How well do first-principles methods describe zinc-blende ZnS (F-43m)?

C12. Calculations give 59.76 GPa with MACE-MPA-0 (machine-learned potential), 63.07 GPa with PBE+D3(BJ), 66.32 GPa with revPBE+D3(BJ), 64.9 GPa with r2SCANh, 65.37 GPa with DFT-PBEsol, 55.72 GPa with PET-OMat-S (machine-learned potential), 55.78 GPa with DFT-PBE, 61.6 GPa with PBE0, 71.44 GPa with DFT (LDA), 64.4 GPa with DFT (r2SCAN), 48.83 GPa with CHGNet 0.3.0 (machine-learned potential), 64.1 GPa with vdW-DF-cx, 60.6 GPa with hybrid DFT (HSE06) and 66.9 GPa with HSEsol. Measurements give 64.4 GPa (zincblende, single crystal, 298 K), 65.3 GPa (cubic, 293 K) and 64.6 GPa (cubic).

Cohesive energy. Calculations give 3.21 eV/atom with AFQMC, on the r2SCAN structure, 3.35 eV/atom with r2SCAN+rVV10, 2.95 eV/atom with RPA, on the r2SCAN structure, 2.95 eV/atom with the RPA on formation and cohesion (on r2SCAN's orbitals), 3.21 eV/atom with AFQMC on cohesion (with the RPA's size correction), 2.91 eV/atom with DFT-PBE, 3.19 eV/atom with DFT (r2SCAN), 3.207 eV/atom with AFQMC and 3.08 eV/atom with diffusion Monte Carlo, on the r2SCAN structure. Measurements give 609 kJ/mol, or 3.16 eV per atom (zinc blende) and 3.11 eV per atom (zincblende).

TO phonon. Calculations give 252 cm⁻¹ with BEEF-vdW, 246 cm⁻¹ with RPBE, 279 cm⁻¹ with OFR2, 271 cm⁻¹ with hybrid DFT (HSE06), 279 cm⁻¹ with DFT-PBEsol, 265 cm⁻¹ with optB88-vdW, 272 cm⁻¹ with PBE0, 284 cm⁻¹ with HSEsol, 260 cm⁻¹ with DFT-PBE, 275 cm⁻¹ with r2SCANh, 270 cm⁻¹ with optB86b-vdW, 273 cm⁻¹ with DFT (r2SCAN), 272 cm⁻¹ with SCAN and 271 cm⁻¹ with vdW-DF3-opt2. Experiment gives 274 cm⁻¹ (cubic, 300 K).

Entropy at 300 K. Calculations give 57.1 J/(K mol ZnS) with DFT (LDA), 58.56 J/(K mol ZnS) with DFT-PBEsol, 58.84 J/(K mol ZnS) with PET-OMAD-S (machine-learned potential) and 60.18 J/(K mol ZnS) with DFT-PBE. Experiment gives 57.7 J/(mol K) (standard entropy, cubic, 298 K), 58.66 J/(mol K) (standard entropy, sphalerite, 298.15 K), 13.77 cal/(mol K) (standard entropy, sphalerite, 298.15 K) and 58.7 J/(mol K) (standard entropy, 298.15 K, evaluated compilation).

C11. Calculations give 70.53 GPa with CHGNet 0.3.0 (machine-learned potential), 109 GPa with r2SCAN+D4, 116.7 GPa with DFT (LDA), 102.5 GPa with PET-OMat-S+D3(BJ) (machine-learned potential), 108 GPa with DFT (r2SCAN), 107.2 GPa with DFT-PBEsol, 131.4 GPa with PBEsol+D3, 102.8 GPa with PET-MAD-S 1.6 (machine-learned potential), 96.82 GPa with DFT-PBE, 83.8 GPa with vdW-DF2, 96.97 GPa with PET-OMat-S (machine-learned potential), 90.8 GPa with revPBE, 104 GPa with PBE0 and 100 GPa with optB86b-vdW. Experiment gives 107.9 GPa (cubic, single crystal, 298 K).

Transverse speed of sound. Calculations give 2.77 km/s with revTPSS, 2.92 km/s with DFT (LDA), 2.867 km/s with DFT-PBE, 2.95 km/s with LAK, 2.96 km/s with SCAN, 2.816 km/s with SevenNet-0 (machine-learned potential), 2.84 km/s with rev-vdW-DF2, 2.93 km/s with BLYP, 2.84 km/s with rVV10, 2.96 km/s with DFT (r2SCAN), 2.84 km/s with OFR2, 2.822 km/s with PET-OMat-S+D3(BJ) (machine-learned potential), 2.864 km/s with DFT-PBEsol and 2.813 km/s with PET-OMAD-S (machine-learned potential). In the lab it is 2.56 km/s (sphalerite), 2.776 km/s (295 K, Voigt-Reuss-Hill average of measured elastic constants) and 2.78 km/s (from the shear modulus and density).